Calculated properties

Formula & Symmetry & System & experimental value & Method & Remark & Highest-frequency Γ mode without LO–TO splitting [1/cm] \\
\hline
TiTaMoIr & F-43m & - & - & PET-MAD-S 1.6 (machine-learned potential) & without LO-TO splitting & 238 \\
FePt$_{3}$Pd$_{3}$ & Cm & - & - & PET-OMat-S (machine-learned potential) & without LO-TO splitting & 224 \\
ordered AlP$_{0.6}$As$_{0.4}$ & R3m & - & - & DFT (r2SCAN) & without LO-TO splitting & 470 \\
CdO & P3m1 & - & CdO (rocksalt, Fm-3m): highest zone-centre phonon 262 cm⁻¹ (infrared measurements) & DFT (PBEsol) & without LO-TO splitting & 453 \\
LiAgGa2S4 & I-42m & +1.2% biaxial strain in the (001) plane & - & SevenNet-l3i5 (machine-learned potential) & without LO-TO splitting & 381 \\
Cs2AgRhCl6 & P-3m1 & -1% biaxial strain in the (10-10) plane & - & DFT (PBEsol) & without LO-TO splitting & 313 \\
BaBi$_{2}$O$_{6}$ & P-31m & - & - & DFT (r2SCAN) & without LO-TO splitting & 574 \\
Hf$_{2}$WTiO$_{8}$ & C222 & - & - & PET-OMat-S (machine-learned potential) & without LO-TO splitting & 807 \\
CuAl$_{2}$AsTe$_{2}$ & I-4m2 & - & - & DFT (PBEsol) & without LO-TO splitting & 364 \\
ZrNi2Al5 & I4/mmm & - & - & DFT (r2SCAN) & without LO-TO splitting & 366 \\
Rb$_{4}$HCl$_{2}$Br & P2/m & - & - & PBEsol+D3(BJ) & without LO-TO splitting & 478 \\
Rb$_{2}$SrCd$_{2}$S$_{4}$ & C2/m & -2% biaxial strain in the (001) plane & - & DFT (PBEsol) & without LO-TO splitting & 299 \\
LaY$_{2}$NC$_{2}$ & P-3m1 & - & - & DFT (PBEsol) & without LO-TO splitting & 460 \\
W$_{2}$Mo$_{2}$S$_{7}$Se & P3m1 & - & - & rVV10 & without LO-TO splitting & 442 \\
K$_{4}$PtP$_{2}$S$_{8}$ & P-1 & - & - & B3LYP & without LO-TO splitting & 577 \\
isoferroplatinum (FePt$_{3}$) & - & - & - & DFT (r2SCAN) & without LO-TO splitting & 194 \\
ZrIrNiAl & F-43m & - & - & DFT (PBEsol) & without LO-TO splitting & 280 \\
MgTa$_{2}$N$_{4}$ & Cmcm & - & - & DFT (r2SCAN) & without LO-TO splitting & 869 \\
MnGa$_{2}$WO$_{8}$ & Cmmm & - & - & r2SCAN+U & without LO-TO splitting & 874 \\
Fe$_{3}$Co$_{2}$PtNi$_{2}$ & Fmmm & - & - & PET-OMat-S (machine-learned potential) & without LO-TO splitting & 288 \\
AuIn$_{2}$SnBi & P3m1 & - & - & PET-OMat-S (machine-learned potential) & without LO-TO splitting & 121 \\
YScIn$_{2}$N$_{4}$ & C2/m & - & - & DFT (r2SCAN) & without LO-TO splitting & 595 \\
LuIrSi$_{3}$ & I4mm & - & - & hybrid DFT (HSE06) & without LO-TO splitting & 447 \\
tetragonal BaO$_{2}$ & - & +1.5% uniaxial strain along [110] & unstrained BaO2 (I4/mmm): highest zone-centre phonon 843 cm⁻¹ (powder, Raman) & DFT (PBEsol) & without LO-TO splitting & 920 \\